With r2SCAN shifted to the HSE06 gap, we obtain for KCmW2O8 (space group C2/c, #15) a RI (long-wavelength limit) of 2.05, an ε_inf of 4.20, a real part of the complex refractive index at 589 nm of 2.09, a long-wavelength birefringence of 0.047, a birefringence Δn at 589 nm of 0.051 and a reciprocal dispersive power of 33.
Calculations on KCaPuCl6 (space group P-31c) with r2SCAN+rVV10 shifted to the HSE06 gap yield a RI (long-wavelength limit) of 1.60, an ε_inf of 2.57, a real part of the complex refractive index at 589 nm of 1.62, a long-wavelength birefringence of 0.028, a birefringence Δn at 589 nm of 0.030 and a reciprocal dispersive power of 54.
Calculations on C12H12BiCl3N2 (space group P-1, #2) with r2SCAN+rVV10 shifted to the HSE06 gap yield a RI (long-wavelength limit) of 1.83, an ε_inf of 3.36, a real part of the complex refractive index at 589 nm of 1.88, a long-wavelength birefringence of 0.191, a birefringence Δn at 589 nm of 0.209 and a reciprocal dispersive power of 24.
Calculations on Pb4Zr3TiO12 (space group Pm, #6) with r2SCAN shifted to the HSE06 gap yield a RI (long-wavelength limit) of 2.33, an ε_inf of 5.41, a real part of the complex refractive index at 589 nm of 2.41, a long-wavelength birefringence of 0.046, a birefringence Δn at 589 nm of 0.055 and a reciprocal dispersive power of 22.
With r2SCAN shifted to the HSE06 gap, we obtain for Sr2NdCu2NbO8 (space group I4/mcm, #140) a RI (long-wavelength limit) of 2.25, an ε_inf of 5.05, a real part of the complex refractive index at 589 nm of 2.38, a long-wavelength birefringence of 0.252, a birefringence Δn at 589 nm of 0.359 and a reciprocal dispersive power of 10.
Calculations on K2Tl2MnO6 (space group C2/m) with r2SCAN shifted to the HSE06 gap yield a RI (long-wavelength limit) of 2.16, an ε_inf of 4.67, a real part of the complex refractive index at 589 nm of 2.29, a long-wavelength birefringence of 0.309, a birefringence Δn at 589 nm of 0.396 and an energy at which direct absorption first reaches 1 per micrometre of 2.99 eV.
With r2SCAN+rVV10 shifted to the HSE06 gap, we obtain for K3Sm2TbTe6 (space group C2/m, #12) a RI (long-wavelength limit) of 2.51, an ε_inf of 6.29, a real part of the complex refractive index at 589 nm of 2.83, a long-wavelength birefringence of 0.182, a birefringence Δn at 589 nm of 0.336 and an energy at which direct absorption first reaches 1 per micrometre of 2.76 eV.
With r2SCAN shifted to the HSE06 gap with spin–orbit coupling, we obtain for LiCaBiCl6 (space group P-31c, #163) a RI (long-wavelength limit) of 1.94, an ε_inf of 3.77, a real part of the complex refractive index at 589 nm of 2.02, a long-wavelength birefringence of 0.041, a birefringence Δn at 589 nm of 0.044 and a reciprocal dispersive power of 16.
Calculations on TlS2AtO8 (space group C2/m) with r2SCAN shifted to the HSE06 gap yield a RI (long-wavelength limit) of 1.80, an ε_inf of 3.23, a real part of the complex refractive index at 589 nm of 1.84, a long-wavelength birefringence of 0.258, a birefringence Δn at 589 nm of 0.293 and a reciprocal dispersive power of 25.
Calculations on Li2PbThTe4 (space group P2/m, #10) with r2SCAN+rVV10 shifted to the HSE06 gap yield a RI (long-wavelength limit) of 3.06, an ε_inf of 9.38, a real part of the complex refractive index at 589 nm of 3.66, a long-wavelength birefringence of 0.166, a birefringence Δn at 589 nm of 0.350 and an energy at which direct absorption first reaches 1 per micrometre of 2.16 eV.
With r2SCAN+rVV10 shifted to the HSE06 gap, we obtain for Li3TaS4 (space group P-43m, #215) a RI (long-wavelength limit) of 1.92, an ε_inf of 3.67, a real part of the complex refractive index at 589 nm of 1.99, a reciprocal dispersive power of 18, an energy at which direct absorption first reaches 1 per micrometre of 4.49 eV and a calculated absorption onset energy minus bandgap of 0.32 eV.
With r2SCAN+rVV10 shifted to the HSE06 gap, we obtain for RbVS2 (space group C2/c, #15) a RI (long-wavelength limit) of 2.31, an ε_inf of 5.32, a real part of the complex refractive index at 589 nm of 3.44, a long-wavelength birefringence of 0.799, a birefringence Δn at 589 nm of 2.939 and an energy at which direct absorption first reaches 1 per micrometre of 2.02 eV.
With r2SCAN+rVV10 shifted to the HSE06 gap, we obtain for C8H9NO2S (space group P-1, #2) a RI (long-wavelength limit) of 1.80, an ε_inf of 3.23, a real part of the complex refractive index at 589 nm of 1.84, a long-wavelength birefringence of 0.354, a birefringence Δn at 589 nm of 0.407 and a reciprocal dispersive power of 23.
With r2SCAN shifted to the HSE06 gap, we obtain for TlSn2(PO4)3 (space group R-3c, #167) a RI (long-wavelength limit) of 1.70, an ε_inf of 2.88, a real part of the complex refractive index at 589 nm of 1.72, a long-wavelength birefringence of 0.025, a birefringence Δn at 589 nm of 0.026 and a reciprocal dispersive power of 51.
Calculations on vacancy-ordered double perovskite Cs2TeBr6 (space group Fm-3m, #225) with r2SCAN+rVV10 shifted to the HSE06 gap yield a RI (long-wavelength limit) of 2.19, an ε_inf of 4.80, a real part of the complex refractive index at 589 nm of 2.40, an energy at which direct absorption first reaches 1 per micrometre of 2.81 eV, a calculated absorption onset energy minus bandgap of 0.30 eV and an energy at which direct absorption first reaches 10 per micrometre of 2.93 eV.
Calculations on C14H8O3 (space group P21212, #18) with r2SCAN+rVV10 shifted to the HSE06 gap yield a RI (long-wavelength limit) of 1.89, an ε_inf of 3.58, a real part of the complex refractive index at 589 nm of 1.97, a long-wavelength birefringence of 0.391, a birefringence Δn at 589 nm of 0.455 and a reciprocal dispersive power of 15.
With r2SCAN shifted to the HSE06 gap, we obtain for Li2O (space group Pnma) a RI (long-wavelength limit) of 1.65, an ε_inf of 2.72, a real part of the complex refractive index at 589 nm of 1.66, a long-wavelength birefringence of 0.012, a birefringence Δn at 589 nm of 0.013 and a reciprocal dispersive power of 57. When Li2O (Fm-3m) is measured, the electronic permittivity is 2.68 (infrared reflectivity). When Li2O (cubic, Fm-3m) is measured, the refractive index is 1.644 (at 589 nm, 298 K).
With r2SCAN+rVV10 shifted to the HSE06 gap, we obtain for orthorhombic antiperovskite Ba3GeO a RI (long-wavelength limit) of 3.73, an ε_inf of 13.9, a real part of the complex refractive index at 589 nm of 3.17, a long-wavelength birefringence of 0.024, a birefringence Δn at 589 nm of 0.092 and an energy at which direct absorption first reaches 1 per micrometre of 0.65 eV.
With r2SCAN shifted to the HSE06 gap, we obtain for Sr2Ti2As2OF2 (space group I4/mmm) a RI (long-wavelength limit) of 4.24, an ε_inf of 17.9, a real part of the complex refractive index at 589 nm of 2.75, a long-wavelength birefringence of 2.255, a birefringence Δn at 589 nm of 0.086 and an energy at which direct absorption first reaches 1 per micrometre of 0.69 eV.
Calculations on Na2Ga2TeSe3 (space group C2) with r2SCAN+rVV10 shifted to the HSE06 gap yield a RI (long-wavelength limit) of 2.36, an ε_inf of 5.56, a real part of the complex refractive index at 589 nm of 2.53, a long-wavelength birefringence of 0.110, a birefringence Δn at 589 nm of 0.117 and an energy at which direct absorption first reaches 1 per micrometre of 2.84 eV.
With r2SCAN shifted to the HSE06 gap, we obtain for PbGa2Sb2O7 (space group R32, #155) a RI (long-wavelength limit) of 1.97, an ε_inf of 3.89, a real part of the complex refractive index at 589 nm of 2.03, a long-wavelength birefringence of 0.067, a birefringence Δn at 589 nm of 0.077 and a reciprocal dispersive power of 22.
Calculations on K2MnInCl6 (space group P-1, #2) with r2SCAN+U+rVV10 shifted to the HSE06 gap yield a RI (long-wavelength limit) of 1.80, an ε_inf of 3.25, a real part of the complex refractive index at 589 nm of 1.87, a long-wavelength birefringence of 0.039, a birefringence Δn at 589 nm of 0.077 and an energy at which direct absorption first reaches 1 per micrometre of 2.53 eV.
With r2SCAN shifted to the HSE06 gap, we obtain for CsAgF2 (space group Cmcm) a RI (long-wavelength limit) of 1.65, an ε_inf of 2.74, a real part of the complex refractive index at 589 nm of 1.68, a long-wavelength birefringence of 0.023, a birefringence Δn at 589 nm of 0.031 and a reciprocal dispersive power of 42.
Calculations on Na2MgSnSe4 (space group C2, #5) with r2SCAN+rVV10 shifted to the HSE06 gap yield a RI (long-wavelength limit) of 2.34, an ε_inf of 5.47, a real part of the complex refractive index at 589 nm of 2.55, a long-wavelength birefringence of 0.188, a birefringence Δn at 589 nm of 0.209 and an energy at which direct absorption first reaches 1 per micrometre of 2.45 eV.